Computed values

Within r2SCAN meta-GGA, L12 Ag3Mg (space group Pm-3m, #221) is found to have a Mg–Ag nearest-neighbor distance of 2.91 angstrom.

Within r2SCAN meta-GGA, Zr3Si5 (space group P-62m, #189) is found to have a mean atomic volume of 17 Å3/atom.

Within r²SCAN+U, MnGeTeO6 (space group P312, #149) (at 300 K) is found to have a median vg (heat carriers, lowest-κ direction) of 1.9 km/s and a median heat-carrier lifetime in the least thermally conductive direction of 13 ps.

PtCoSc2C (space group P4/mmm, #123) was studied in r²SCAN + spin-orbit coupling, where its spin magnetization μ₀M equals 0.19 T.

Ge11Si5O32 (space group Cmmm) was studied in r2SCAN meta-GGA, where its net spin moment equals 0.0 μB per atom.

SnFeMg14 (space group Amm2, #38) was studied in r2SCAN meta-GGA, where its electronic density of states N(EF) with SO coupling equals 0.39 per eV per atom.

Within r2SCAN meta-GGA, Au4Sn3 (space group I-43d) is found to have an Au 5d electron count per atom (filled states) of 9.7, an occupied Au 5d band centre relative to EF of -4.84 eV, a Sn 5s electron count per atom (filled states) of 1.7, an occupied Sn 5s band centre relative to EF of -7.08 eV, a Sn 5p electron count per atom (filled states) of 2.6 and an occupied Sn 5p band centre relative to EF of -3.88 eV.

Pb2ZnO2Br2 (space group C2/m) was studied in r²SCAN+rVV10, where its a-axis electron effective mass equals 0.28 mₑ, its effective electron mass in the b direction equals 0.41 mₑ and its electron effective mass perpendicular to the ab plane equals 1.3 mₑ.

Within r²SCAN+rVV10 shifted to the HSE06 gap, KNaAuP (space group P21/m) is found to have a refractive index in the long-wavelength limit of 2.92, a clamped-ion dielectric permittivity ε(∞) of 8.50, a RI at 589 nm of 2.94, a long-wavelength birefringence of 1.084, a birefringence Δn at 589 nm of 0.977 and a direct absorption onset at α = 1 μm⁻¹ of 1.51 eV.

A randomly mixed alloy of YSi0.25Co0.75 (space group Cmcm, #63) was studied in r2SCAN meta-GGA, where its mean magnitude of ms(Y) inside atomic spheres equals 0.05 μB and its mean magnitude of ms(Co) inside atomic spheres equals 1.45 μB.

Within r2SCAN meta-GGA, CuCmOTe (space group P4/nmm) is found to have a hole eff. mass (ab plane) of 0.36 mₑ and a hole effective mass along the c axis of 2.7 mₑ.

an a-AlInO3 gate dielectric on GaN was studied in r2SCAN meta-GGA (remark: a learned potential made the glass), where its insulator mass density ρ equals 4.915 g/cm3 and its optical dielectric constant of the insulator equals 3.433.

F_{Se} in ordered AgIn0.5Al0.5Se2 (space group I-4, #82) (in the growth that favours it most) was studied in r²SCAN+rVV10 with HSE06 band edges, where its formation energy for EF in the middle of the band gap equals 1.83 eV.

Ga2InIr3Fe3Ti3 (space group Imm2, #44) was studied in vdW-DF-C09, where its calculated energy gap equals 0.0 eV.

Within r²SCAN+rVV10, 1T-vanadium disulfide is found to have an abs(CQ) for S of 6.38 MHz and a S NQR frequency ν_NQR (highest line) of 3.19 MHz.

PaNdC2 (space group R-3m, #166) was studied in HSE06 hybrid DFT, where its mean atomic volume equals 18 Å3/atom.

ordered CdSnSb0.5As1.5 (space group C2, #5) was studied in r²SCAN+rVV10, where its calculated energy gap equals 0.0 eV.

Within r²SCAN+rVV10, melt-quenched amorphous Ta0.76Si0.24O2.38 (remark: a learned potential made the glass) is found to have an average O Born effective charge Z* of -2.30 e, an average Si Born effective charge Z* of 3.96 e and an average Ta Born effective charge Z* of 5.99 e.

Within r2SCAN meta-GGA, CuAu-ordered GaAs0.5P0.5 (space group P-4m2, #115) (remark: signs depend on the cell's orientation) is found to have a lattice contribution to the linear electro-optic coefficient r51 of 0.67 pm/V and a lattice contribution to the linear electro-optic coefficient r13 of 0.69 pm/V.

Within r2SCAN meta-GGA, Sn2MoNb4Ti (space group Pm, #6) is found to have a mean atomic volume of 18 Å3/atom.

Within r2SCAN meta-GGA, WSr2N3 (space group P-1, #2) is found to have a static relative permittivity of 14.

Within r2SCAN meta-GGA, CuNb2 (space group I4/mcm, #140) is found to have a resistivity ρ at 300 K of 65 μΩ cm.

Mg12Ag2Ga5 (space group C2/m) was studied in r2SCAN meta-GGA, where its mean atomic volume equals 20 Å3/atom.

zirconium disulfide (space group R-3m, #166) was studied in r²SCAN+rVV10, where its average atomic basin volume of zirconium from Bader analysis equals 12.3 Å^3 and its average atomic basin volume of sulfur from Bader analysis equals 28.5 Å^3.

Within r2SCAN meta-GGA, ordered Mg0.5Zn0.5O (space group P-6m2, #187) (at 8 GPa) is found to have a mean atomic volume of 11 Å3/atom.

Within r2SCAN meta-GGA, the Al16Ru7Sc6(111) surface (space group Fm-3m, #225) (top layer 3 Sc, then 3 Al) is found to have a work function Φ of 3.5 eV.

N_{O} (1-fold site) in Sn3PO4F3 (space group P1, #1) (1 in 12) was studied in DFT-LDA, where its calculated largest energy gap near the Fermi level equals 2.677 eV and its calculated highest occupied to lowest unoccupied eigenvalue gap equals 0.362 eV. As measured, undoped Sn3PO4F3 (R3) has a band gap of 4.31 eV (powder, 295 K, diffuse reflectance).

Zn7Hf6 (space group R-3m, #166) was studied in r2SCAN meta-GGA, where its modulus of rigidity (G) equals 69.2 GPa, its E equals 174 GPa, its Poisson's ratio equals 0.26, its crystal density equals 11.3 g/cm3, its bulk modulus B equals 118 GPa and its AU equals 0.02.

Al5CuNbTi (space group P4/mmm, #123) was studied in PET-OMat-S (machine-learned potential) (remark: without LO-TO splitting), where its top zone-centre optical mode equals 346 cm-1.

Pd6LaSi3 (space group P21/c, #14) was studied in r2SCAN meta-GGA, where its mean atomic volume equals 17 Å3/atom.

YNbO4 (space group I41/amd) was studied in r2SCAN meta-GGA, where its mean Y on-site force constant equals 193 N/m, its mean Nb on-site force constant equals 760 N/m and its mean O on-site force constant equals 228 N/m.

Within r2SCAN meta-GGA, HfScLa2As4 (space group P2/m, #10) is found to have a lightness (L*) of 69, a CIE a* of -2, a CIELAB b* of 1 and a metric chroma C*ab of 2.